First-principles data

In the lab, YAu2 (I4/mmm) shows a formation enthalpy of -253.8 kJ/mol (high-temperature direct synthesis calorimetry). According to r²SCAN, YAu2 [I4/mmm] has an E above hull of 0.0 meV/atom, an atomization energy per atom of 4.57 eV/atom, a total DOS at the Fermi energy of 0.35 per eV per atom, an unenhanced Sommerfeld coefficient γ of 2.43 mJ/(mol K²), a volumetric mass density of 12.81 g/cm3 and a formation energy per atom including spin-orbit coupling of -0.927 eV/atom.

According to r²SCAN, Sr2Cu4AlGe3 [P-4m2] has an E above hull of 88 meV/atom, an atomization energy per atom of 3.80 eV/atom, a total DOS at the Fermi energy of 0.41 per eV per atom, an unenhanced Sommerfeld coefficient γ of 9.6 mJ/(mol K²) and a volumetric mass density of 6.10 g/cm3.

At the r²SCAN level, La3AgSn [C2/m] shows an E above hull of 87 meV/atom, an atomization energy per atom of 4.05 eV/atom, a total DOS at the Fermi energy of 0.83 per eV per atom, an unenhanced Sommerfeld coefficient γ of 9.80 mJ/(mol K²), a volumetric mass density of 6.85 g/cm3 and a formation energy per atom including spin-orbit coupling of -0.467 eV/atom.

According to PBEsol+DMFT, Hf2Ti2Si3 [C2/m] has a γ of 11.592 mJ/(mol K²).

At the r²SCAN level, La2Ru2Ga2B [C2/m] shows an E above hull of 38 meV/atom, an atomization energy per atom of 5.22 eV/atom, a total DOS at the Fermi energy of 0.63 per eV per atom, an unenhanced Sommerfeld coefficient γ of 10.43 mJ/(mol K²) and a volumetric mass density of 7.50 g/cm3.

According to PBEsol+DMFT, ε-NiIn [P6/mmm] has a γ of 2.852 mJ/(mol K²).

At the r²SCAN+rVV10 level, a-Si–B–O–N (32 at.% Si, 8 at.% B, 28.2 at.% O and 31.8 at.% N) (remark: a learned potential made the glass; the cells have voids) shows a vibrational contribution to the entropy at 300 K of 1.34 k_B per atom and a zero-point energy per atom of 114 meV/atom.

According to r²SCAN, Mn2FeGeN [P4/mmm] has an E above hull of 90 meV/atom, an atomization energy per atom of 4.22 eV/atom, a total DOS at the Fermi energy of 0.34 per eV per atom, an unenhanced Sommerfeld coefficient γ of 3.95 mJ/(mol K²) and a volumetric mass density of 6.87 g/cm3.